Simulation summary

SrCaBr4 (P2/m) by r²SCAN+rVV10 => formation enthalpy -2.32 eV per atom
paraelectric lithium niobate (R-3c, #167) by B3LYP => formation enthalpy -2.82 eV per atom; vs measured: LiNbO3 (R3c): formation enthalpy -1338 kJ/mol
Ca2MgNi4Al3 (P-4m2, #115), +0.8% uniaxial strain along [001] by DFT-PBEsol => mean atomic volume 17.0 Å3/atom
Cs5BrF4 (C2/m, #12) by r²SCAN+rVV10 => electron DOS effective mass 0.42 m_0, effective conduction band density of states (300 K) 6.9e+18 cm^-3, spacing of the two lowest CBs 0.83 eV, hole eff. mass 3.1 m_0, mh* (DOS) 8.3 m_0, NV (300 K) 6e+20 cm^-3
C16H6Cl2N4 (P21/c, #14), at 4 GPa by rVV10 => mean atomic volume 9.5 Å3/atom; vs measured: C16H6Cl2N4 (P21/c) at ambient pressure: volume 11.69 Å³/atom (296 K, diffraction)
CdNiC2O6 (R-3, #148) by DFT-HSE06 => net magnetic moment μ 0.20 μB/atom
ordered AgCuAl2.5In1.5 (Fmm2, #42) by rev-vdW-DF2 (remark: doubtful: it includes the strain energy of another functional's geometry) => ΔE_mix vs. P4/mmm AgCuIn4 and P4/mmm AgCuAl4 57.80 meV/atom
rock-salt TiN (Fm-3m) by DFT-r2SCAN => strain ε of the best symmetry-retaining coincidence lattice with GaN(0001) 6.4 %, minimum matching area on GaN(0001) within 2% lattice mismatch 132 Å², misfit strain for the best simple symmetry-preserving match to GaN(0001) 6.4 %, epitaxial strain on GaN(0001) (best simple match) 6.4 %
single-layer MoTe2/NiSi2(111) by r²SCAN+rVV10 => work per unit area to rigidly separate the interface 0.457 J/m², interlayer distance 3.05 angstrom, contact work function 4.49 eV, vacuum level shift on adding the 2D layer -0.210 eV
C7H5ClO3 (P21/c, #14) by r²SCAN+rVV10 => formation energy relative to the convex hull 192 meV/atom, cohesive energy of the solid 5.16 eV per atom, crystal density 1.74 g/cm^3
Ca3Ni8Ga (R3m, #160) by DFT-r2SCAN => formation enthalpy -0.14 eV per atom
YAlN2 (Pna21, #33), Y-site Pb (PbY), 1 in 8 by DFT-PBEsol => substitution energy 5.07 eV
HgAl2S4 (Fd-3m, #227) by DFT-r2SCAN => highest polar longitudinal optical phonon frequency 453 cm^-1
PbSe3 (P21/m, #11), (100) surface, Se termination above Se and Pb by r²SCAN+rVV10 => mean tensile surface stress (τ11 + τ22)/2 -0.2 N/m
MgHg2Zn3S6 (P3m1, #156), at 2 GPa by DFT-r2SCAN => lowest q = 0 optical phonon frequency ν_opt (minus sign if imaginary) 18.35 cm^-1
Mg4PdPt2 (R-3m, #166) by DFT-r2SCAN => computed band gap in the presence of spin-orbit coupling 0.00 eV
Cu2MgO4 (Fd-3m, #227), start: HSE06 by G₀W₀@HSE06 => G₀W₀(HSE06) fundamental gap 2.59 eV, smallest same-spin direct gap from G0W0 on top of HSE06 3.13 eV, CBM exchange splitting (G0W0, HSE06 starting point) 3.31 eV, exchange splitting of the valence band maximum from G0W0 on top of HSE06 0.22 eV
La7Y2 (P-31m, #162) by DFT-r2SCAN => net magnetic moment μ 0.28 μB/atom
Pb4CdS3Se2 (R3m, #160) by SevenNet-l3i5 (machine-learned potential) => G_Hill 18.85 GPa, isotropic Young's modulus in the Voigt–Reuss–Hill (VRH) scheme 49.74 GPa, C11 71.32 GPa, C12 39.07 GPa, C13 34.33 GPa, C33 58.50 GPa
K4CdCl6 (potassium hexachlorocadmate) (R-3c, #167), neutral Cd-on-K antisite (CdK) (8-fold site), 44-atom cell by DFT-HSE06 => computed largest spacing between adjacent energy levels near the Fermi level 2.680 eV, computed HOMO-LUMO gap 1.323 eV, cell spin magnetic moment 1 μB, largest local spin magnetic moment μ_spin 0.383 μB
Si2Se3S (Cm) by r²SCAN+rVV10 => Si-site Vzz 0.29 ×10²¹ V/m², EFG asymmetry (Si) 0.85, S-site Vzz -12.8 ×10²¹ V/m², EFG asymmetry (S) 0.68, absolute value of the nuclear quadrupole coupling constant of sulfur 21.4 MHz, highest S NQR frequency 11.5 MHz
In5GaAs3PSb2 (P1, #1) by PET-MAD-S 1.6 (machine-learned potential) => lowest q = 0 optical phonon frequency ν_opt (minus sign if imaginary) 46.36 cm^-1
CdZn4Te5 (P3m1) by r²SCAN and r²SCAN+rVV10 => highest polar longitudinal optical phonon frequency 205 cm^-1; vs measured: Cd0.2Zn0.8Te (alloy, F-43m): zone-centre LO phonon 201 cm⁻¹ (single crystal, 293 K, main mode of mixed crystal, IR reflectivity)
monoclinic Cr3Se4 (C2/m, #12) by DFT-r2SCAN => percent a-axis strain at 1% volumetric strain 0.42, percent change in lattice parameter b per 1% change in volume 0.27, linear strain along c (%) per 1% increase in volume 0.32